Simulation summary

Crystal, Symmetry, Case, Functional, Result, expt.
Mg₃CdTe₄, "Cm, #8", -, DFT-PBE, E_f -0.77 eV per atom, -
SiC (carborundum), "P6̄m2, #187", -, GFN1-xTB (tight binding), lowest zone-center optical phonon frequency (negative if imaginary) 13.27 cm⁻¹, -
Ba₄Cu₃SbO₁₂, "R3̄m, #166", -, DFT-r2SCAN, E_f -1.79 eV per atom, -
hexagonal tantalum diboride, -, -3% biaxial strain in the (11-20) plane, PET-MAD-S 1.6 (machine-learned potential), lowest zone-center optical phonon frequency (negative if imaginary) 415.9 cm⁻¹, -
fluorite-type platinum dialuminide, "Fm3̄m, #225", +1.5% biaxial strain in the (110) plane, MEAM (force field), V/N 17.9 Å³ per atom, unstrained PtAl2 (Fm-3m): volume 17.20 Å³/atom (diffraction)
NaVMoO6, P-1, -, DFT-r2SCAN, net spin moment 0.00 μB/atom, -
LiSrN, P42/mmc, -, HSE06 with spin-orbit coupling, "Eg,dir − Eg (HSE06+SOC) 0.59 eV; spin–orbit lowering of the HSE06 gap Eg 0.00 eV", -
stannite-type Ag₂ZnGeS₄, -, -, DFT-r2SCAN, electron large-polaron effective mass 0.195 mₑ; m_pol* (large hole polaron) 1.025 mₑ; Fröhlich electron–LO-phonon coupling constant α for the conduction band 0.39; electron Fröhlich polaron binding energy E_pol 13.5 meV; hole Fröhlich coupling constant α 0.83; Fröhlich polaron binding energy for holes 28.7 meV, -
ZnSiO₃ (zinc metasilicate), "R3̄c, #167", -, DFT (LDA), orientationally averaged effective hole mass (harmonic average) 1.627 mₑ, -
cotunnite-type tin dichloride, "Pnma, #62", -, r2SCAN+rVV10, D_calc 3.90 g/cm^3; energy above the convex hull of competing phases 6 meV atom⁻¹; cohesive energy of the solid 3.24 eV per atom, "density 3.9 g/cm³ (orthorhombic), cohesive energy 3.13 eV per atom (heats of formation)"
YbNiZn, "P6̄2m, #189", -, DFT-PBE, D_calc 9.24 g/cm^3; energy above the convex hull of competing phases 17 meV atom⁻¹; cohesive energy of the solid 2.87 eV per atom; total DOS at the Fermi energy 0.66 per eV per atom, -
NiMo2O7, C2, transition: Néel, "r2SCAN+U fit to orders, Monte Carlo", T_N from exchange constants fitted to spin-configuration energies 8 K, -
NaGeBr₃, "R3c, #161", -, "PBEsol, for one domain at 0 K", unsigned longitudinal piezoelectric modulus d in the c direction 113.3 pC/N, -
r-boron nitride, "R3m, #160", "2D sheet, 4 layers", r2SCAN+rVV10, energy of cleavage 0.41 J m⁻², -
RbO₃Br, "R3m, #160", +0.5% biaxial strain in the (0001) plane, DFT-PBEsol, energy difference ΔE with respect to the unstrained lattice 0.028 meV atom⁻¹; mean in-plane stress σ∥ (positive = tensile) 0.226 GPa, -
fcc rhenium, -, -, DFT-PBEsol, V/N 14.6 Å³ per atom, Re (P63/mmc): volume 14.71 Å³/atom (diffraction)
trigonal chromic sulfide, -, -, r2SCAN+rVV10, D_calc 3.93 g/cm^3; energy above the convex hull of competing phases -53 meV atom⁻¹; cohesive energy of the solid 4.40 eV per atom, density 3.87 g/cm³ (hexagonal); Cr2S3 (phase not stated): cohesive energy 4.05 eV per atom (heats of formation)
NbSiC₂, "R3m, #160", "neutral vacancy on the carbon sublattice (next to 3 Nb and 1 Si), 28-atom cell", DFT-r2SCAN, average displacement of first-nearest-neighbor atoms away from the defect site 0.019 Å; max. displacement of host atoms 0.477 Å, -
TlB3O5, P212121, -, r2SCAN+rVV10, K0 34 GPa, -
2H-LiNbS₂, "P6₃/mmc, #194", -, DFT-HSE06, theoretical smallest direct gap 2.02 eV; D_calc 4.37 g/cm^3; energy above the convex hull of competing phases -82 meV atom⁻¹, -
TlO₄Cl, "F4̄3m, #216", -, DFT-PBEsol, theoretical Eg (direct) 4.690 eV, -
Pt2GeSi, P21/m, -, DFT-PBE, "near-Fermi-level density of states (DOS, window half-width ≈ 0.2 eV) 0.247 states/eV per atom", -
trigonal BaSi2, P-3m1, -, DFT-PBE, "near-Fermi-level density of states (DOS, window half-width ≈ 0.2 eV) 0.356 states/eV per atom; mean magnitude of the group velocity on the Fermi surface 5.871 10⁵ m/s", -
antiperovskite Nd₃InC, -, -, DFT-r2SCAN, "width of the hyperbolic energy window 0.00 eV; C* (CIE L*C*h) 4; L* 76; redness (a*) 0.00; b* color value (+ yellow, − blue) -4; minimum plasma frequency over polarization directions 1.59 eV", -